W2LaAs5 (P-1) by r2SCAN+rVV10 → mean atomic volume 21.0 Å3/atom
In5Te (Cm) by r2SCAN+rVV10 → mean atomic volume 28.2 Å3/atom
Mg6Se2TeS3 (P1) by PBEsol → mean atomic volume 25.3 Å3/atom
MnLi3K2O4 (I4_1/acd) by r2SCANh → mean atomic volume 13.3 Å3/atom
Al2B2SbAs3 (Cm) by MACE-MPA-0 (machine-learned potential) → mean atomic volume 19.7 Å3/atom
C6H4O2NBr (P-1) by r2SCAN+rVV10 → mean atomic volume 11.3 Å3/atom; vs experiment: volume 11.70 Å³/atom (100 K, diffraction)
Ge2SnTe4 (C2/m), -1.6% biaxial strain in the (001) plane by r2SCAN → mean atomic volume 29.9 Å3/atom
Mo2Be17 (P63/mmc) by r2SCAN → mean atomic volume 8.5 Å3/atom
Cd4PdSr (P-6m2) by SCAN+rVV10 → mean atomic volume 22.9 Å3/atom
Au2UGe2 (I4/mmm) by SevenNet-0 (machine-learned potential) (remark: not the ground state) → mean atomic volume 20.1 Å3/atom
SnZn2AuSr (I4mm) by r2SCAN → mean atomic volume 22.7 Å3/atom
NbSiC2 (R3m) by LDA → mean atomic volume 11.9 Å3/atom
K2S2O7 (C2/c) by r2SCAN → mean atomic volume 14.9 Å3/atom; vs experiment: volume 14.95 Å³/atom (diffraction)
CrLaTeO6 (P-31c) by r2SCAN+U → mean atomic volume 13.4 Å3/atom
Heusler GaMnCo2 by HSE06 (remark: doubtful) → mean atomic volume 13.6 Å3/atom
Ir6Zn3Al2Ga (Cmmm) by r2SCAN → mean atomic volume 13.5 Å3/atom
scheelite-type YVO4 (I41/a) by HSEsol → mean atomic volume 11.4 Å3/atom; vs experiment: YVO4 (I41/amd): volume 13.28 Å³/atom (diffraction)
ThPbTl2Se4 (P2/m) by r2SCAN+rVV10 → mean atomic volume 30.9 Å3/atom
MoFr2O2S2 (C2/c) by r2SCAN+rVV10 → mean atomic volume 28.9 Å3/atom
Y3NS2 (Immm) by r2SCAN → mean atomic volume 18.9 Å3/atom
Rh2RuSi4 (I4_1/a) by r2SCAN → mean atomic volume 14.3 Å3/atom
MoGdSr2O6 (P2_1/c) by r2SCAN+U → mean atomic volume 14.2 Å3/atom
BiTlP2Se6 (P2_1/c) by r2SCAN+rVV10 → mean atomic volume 26.7 Å3/atom; vs experiment: volume 26.17 Å³/atom (293 K, diffraction)
ScSb2Se2S2Br (C2/m), -2% uniaxial strain along [010] by SevenNet-0+D3(BJ) (machine-learned potential) → mean atomic volume 23.6 Å3/atom